Ni3S2 (Cmcm) was studied in PBEsol+DMFT at 600 K with a fixed double counting, paramagnetic, where its gap in the paramagnetic DMFT spectral function equals 0.0 eV, its correlation-induced mass enhancement calculated with DMFT equals 1.7, its DMFT electronic specific heat coefficient per formula unit equals 13.8 mJ/(mol K²), its largest DMFT instantaneous local moment m_inst along the spin quantisation axis equals 1.05 μB and its largest long-lived local moment of the paramagnet along a single axis from dynamical mean-field theory equals 0.2 μB. Experiment gives Ni3S2 (R32) a band gap of 0 eV (a metal, no gap) and a Sommerfeld coefficient of 8.1 mJ/(mol K²) (at low temperatures, by heat-pulse calorimetry).
Ni3In intermetallic (Pm-3m, No. 221) (double counting: fixed, kelvin: 600) was studied in PBEsol+DMFT at 600 K with a fixed double counting, paramagnetic, where its gap in the paramagnetic DMFT spectral function equals 0.0 eV, its correlation-induced mass enhancement calculated with DMFT equals 1.8, its DMFT electronic specific heat coefficient per formula unit equals 24.0 mJ/(mol K²), its largest long-lived local moment of the paramagnet along a single axis from dynamical mean-field theory equals 0.2 μB and its largest DMFT instantaneous local moment m_inst along the spin quantisation axis equals 1.00 μB. When Ni3In (P63/mmc) is measured, the band gap is 0 eV (a metal, no gap) and the Sommerfeld coefficient is 51.6 mJ/(mol K²) (with the phonons' share taken from Ni₃Sn, at a low temperature, from the heat capacity, on a sintered polycrystal).
Within PBEsol+DMFT at 600 K with a fixed double counting, paramagnetic, LiFeP (P4/nmm) (double counting: fixed, kelvin: 600) is found to have a gap in the paramagnetic DMFT spectral function of 0.0 eV, a correlation-induced mass enhancement calculated with DMFT of 1.4, a DMFT electronic specific heat coefficient per formula unit of 5.2 mJ/(mol K²), a largest long-lived local moment of the paramagnet along a single axis from dynamical mean-field theory of 0.3 μB and a largest DMFT instantaneous local moment m_inst along the spin quantisation axis of 1.69 μB. In the lab, LiFeP (P4/nmm) shows a Sommerfeld coefficient of 16.08 mJ/(mol K²) (at low temperatures, from the heat capacity above Tc, on a polycrystal).
NaCo2O4 (Pmmn) (double counting: following, kelvin: 600) was studied in PBEsol+DMFT at 600 K with no U on the anions, paramagnetic, where its gap in the paramagnetic DMFT spectral function equals 0.0 eV, its correlation-induced mass enhancement calculated with DMFT equals 1.5, its DMFT electronic specific heat coefficient per formula unit equals 28.0 mJ/(mol K²), its largest long-lived local moment of the paramagnet along a single axis from dynamical mean-field theory equals 0.3 μB and its largest DMFT instantaneous local moment m_inst along the spin quantisation axis equals 1.34 μB. Experiment gives NaCo2O4 (P63/mmc) a Sommerfeld coefficient of 49.98 mJ/(mol K²) (approximate value).